According to r²SCAN, RuFe2Ti3Ge3 (space group Amm2) has a calculated band gap Eg of 0.00 eV. According to HSE06@PBE, Ba2SO (space group P4/mmm) has a calculated band gap Eg of 2.94 eV. According to MACE-MPA-0 (machine-learned potential), Mo2WN3 (space group P6_3/mmc) has a volume per atom of 10.0 Å3/atom. At the r²SCAN level, AlGaNi (space group F-43m) shows a flat-surface solar absorptance of 26 %, a −ε1/ε2 at 633 nm of 1.15, a reflectance R at λ = 633 nm of 67 % and a visible light transmittance of a film 10 nm thick of 47 %. According to GGA-PBEsol, AlRu2Nb (space group Fm-3m) has an a of 6.123 Å, a density of 9.316 g/cc and an average nearest-neighbor distance ⟨dNN⟩ of 2.651 Å. In experiments on AlRu2Nb (Fm-3m), a = 6.15 Å (295 K, powder X-ray diffraction). At the r²SCAN level, Rh3GdB (space group Pm-3m) shows a total magnetic moment per atom of 1.27 Bohr magnetons per atom. Experiment gives it a saturation moment per atom of 1.384 μB (cubic perovskite, powder, in a saturating field, SQUID magnetometry). According to r2SCAN+D3, ordered Hf0.5Zr0.5S3 (space group Pm) has a calculated band gap Eg of 1.43 eV. At the GGA-PBEsol level, Al3NP2 (space group P3m1) shows a frequency of the lowest Γ-point optical mode (negative values denote imaginary frequencies) of 86.77 cm-1.